Q: What does r2SCAN+U give for K5Co2F12 (space group P1)?
A: The ρ is 3.00 g/cm^3 and the energy relative to competing phases is 31 meV/atom.

Q: What does PBE give for RuCoSi2 (space group P4/mmm, tetragonal)?
A: The formation energy per atom is -0.5 eV atom⁻¹.

Task: estimate the r2SCAN result for Cr5BS8 (space group F-43m, cubic).
Answer: ρ 3.75 g/cm^3, energy relative to competing phases 141 meV/atom and crystal binding energy relative to isolated atoms 4.21 eV atom⁻¹

Q: What does PET-MAD give for a (210) slab of NbRuAs (space group Pnma, orthorhombic)?
A: The MLIP transition-state energy for N2 dissociation on MLIP-relaxed structures is 0.84 eV, the MLIP molecular adsorption energy of N2 (MLIP-relaxed structures) is -0.75 eV and the MLIP energy of adjacent coadsorbed N2 fragments (MLIP-relaxed structures) is -0.40 eV.

Q: What does r2SCAN+rVV10 give for BiSeCl (space group Pnma, orthorhombic)?
A: The cell volume per atom is 31 Å3/atom.

Task: estimate the r2SCAN, averaged at 300 K result for Mg4O3(CN2) (space group R-3m, rhombohedral).
Answer: average effective mass of holes 2.74 m_0

Task: estimate the r2SCAN+rVV10 result for CsLi2(NH2)3 (space group Cmcm).
Answer: ρ 2.55 g/cm^3, energy relative to competing phases 0 meV/atom and crystal binding energy relative to isolated atoms 3.26 eV atom⁻¹

Task: estimate the HSE06, with the vacuum from r2SCAN+rVV10 result for a (10-1) slab of BiHg4S2Cl5 (space group P2_1, monoclinic).
Answer: surface HSE06 ionization potential 7.06 eV and HSE06 electron affinity of the most stable surface 3.75 eV

Task: estimate the r2SCAN result for Ba2CuIrO6 (space group I4/mmm, tetragonal).
Answer: cell volume per atom 13 Å3/atom

Task: estimate the r2SCAN result for YB6 (space group Pm-3m) (at 10 GPa).
Answer: electron-phonon coupling strength λ 0.764 and electron mean free path λ (300 K) 5.673 nm
Measurements on YB6 (hexaboride, Pm-3m) at ambient pressure find an electron–phonon coupling constant of 0.9 (single crystal, tunnelling, tunneling spectroscopy).

Q: What does PBE give for AlCr2O5 (space group C2/c, monoclinic)?
A: The formation energy per atom is -2.2 eV atom⁻¹.

Q: What does HSE06 give for MgFe2O3 (space group P-3m1, trigonal)?
A: The theoretical band gap E_g is 2.8 eV.

Task: estimate the r2SCAN result for ThOs2 (space group Fd-3m, cubic).
Answer: current spin polarisation (positive for majority spin) 0.0 %, lowest Drude plasma frequency in any crystal direction 2.69 eV, ħω_p (largest principal component) 2.69 eV, ρ_0λ 19.1 10⁻¹⁶ Ω m², best-axis resistivity scaling figure of merit ρ_0 × λ 19.1 10⁻¹⁶ Ω m² and product of bulk resistivity and mean free path along the least favourable axis 19.1 10⁻¹⁶ Ω m²

Q: What does LDA give for CaCd2P2 (space group C2/m, monoclinic)?
A: The cell volume per atom is 21 Å3/atom.
In the lab, CaCd2P2 (P-3m1) shows a volume of 22.28 Å³/atom (diffraction).

Q: What does PBE, for the best-conducting or the mean polarisation give for Lu2Sc2NH4 (space group P-3m1) (wavelength: 720, thickness: 10)?
A: The lowest plasmon excitation energy (polarization-averaged or polarized along the best-conducting direction) is 9.97 eV.

Q: What does HSE06 give for AgAuO2 (space group P2_1/c, monoclinic)?
A: The theoretical minimum direct band gap is 2.21 eV, the ρ is 9.46 g/cm^3 and the energy relative to competing phases is -16 meV/atom.